r2SCAN meta-GGA run on tetragonal Ti4WAl3 [P4/mmm, #123] finished: total magnetic moment per atom = 0.07 μB/atom
OFR2 run on orthorhombic iron platinum (FePt) [Amm2, #38] finished: total magnetic moment per atom = 1.65 μB/atom; vs experimental value: FePt (P4/mmm): saturation moment per atom 1.7 μB (magnetization)